DFT results

DFT (r2SCAN) run on Y7Pt2Bi2 [Imm2] finished: DOS at EF with SOC = 0.70 per eV per atom
DFT (PBEsol) run on magnesium orthogermanate [Fd-3m], uniaxial ε_[001] = +3%, ε⊥ = 0 finished: strain energy = 7.031 meV atom⁻¹, σ_uniaxial (tensile > 0) = 7.701 GPa
r²SCAN + SOC run on YP5 [P21/m], holes (remark: The undoped crystal's own electrons and holes change the coefficient by 10 μV/K or more up to 10¹⁹ per cm³ at 600 K and up to 10²⁰ at 900 K, and the second set's often at heavier doping and lower temperature too. Those values, of which some even have their sign reversed, hang on the gap, and on giving electrons and holes the same relaxation time. r2SCAN usually makes a gap too narrow. HSE06 gives these bands a gap of 0.70 eV) finished: (PF/τ)_max (300 K) = 5.2 ×10¹⁰ W/(m K² s), (PF/τ)_max (900 K) = 26 ×10¹⁰ W/(m K² s)
DFT (r2SCAN) run on MnPd5Zn2 [I4/mmm] finished: net magnetization = 0.00 μ_B/atom
DFT (r2SCAN) run on NiPt [P4/nmm] finished: bandwidth of hyperbolic dispersion = 0.00 eV, average interband ε₂ between 800 and 2500 nm = 54
DFT (r2SCAN) run on AsPO5 [P212121] (remark: without LO-TO splitting) finished: highest-frequency Γ mode without LO–TO splitting = 1177 cm-1
DFT (r2SCAN) run on ZrIrSb [F-43m] finished: cell parameter a = 6.331 Å, calculated density = 10.61 g/cm³, average distance from each atom to its closest neighbor = 2.742 Å, shortest Sb nearest-neighbour distance = 2.742 Å, largest Sb–ligand distance in the first coordination shell = 2.742 Å; vs experimental value: a = 6.292 Å (polycrystal, 295 K, X-ray diffraction)
r²SCAN+rVV10 run on C12H11NO4 [P-1] finished: valence-band separation Ev1 − Ev2 = 0.02 eV